Simulation summary

tetragonal NbNi6Cd intermetallic (space group P4/mmm, no. 123); PET-OMat-S (machine-learned potential); volume: 12.6 A^3/atom
CaScInCl6 (space group P-31c); r²SCAN+rVV10; energy above hull (E_hull): 21 meV/atom; E_coh: 4.14 eV per atom; calculated density: 2.60 g/cm³
MnInZrSe3 (space group Cmcm); DFT (r2SCAN); closest Mn–Se contact distance: 2.47 angstrom; closest Zr–Se contact distance: 2.75 angstrom; closest In–Se contact distance: 3.25 angstrom
monoclinic Rb3CuPd2F9 (rubidium copper palladium fluoride) (space group C2/m, no. 12); r²SCAN shifted to the HSE06 gap; E_onset (direct absorption, α = 1/μm): 3.14 eV; calculated absorption onset energy minus bandgap: 0.01 eV; E_onset (direct absorption, α = 10/μm): 3.41 eV; optical absorption coefficient for vertical transitions at a wavelength of 589 nm: 0.00 per μm; η_max of an ideal 0.5 μm thick solar cell (direct transitions only): 3.1 %
TiNbAl (space group P63/mmc); OFR2; calculated band gap: 0.00 eV
tetragonal TiCo8 intermetallic (space group I4/mmm, no. 139); DFT (r2SCAN); calculated density: 8.51 g/cm³; E_coh: 4.77 eV per atom; DOS at EF: 0.69 per eV per atom
α-titanium, uniaxial [11-20] strain of +0.5%; TM; volume: 17.2 A^3/atom [observed: unstrained Ti (P63/mmc): volume 17.66 Å³/atom (diffraction)]
HfTi2NbC4 (space group P2/m); DFT (r2SCAN); average Bader volume of Hf: 10.6 Å³; average Bader volume of Ti: 8.0 Å³; average Bader volume of Nb: 10.8 Å³; average Bader volume of C: 12.7 Å³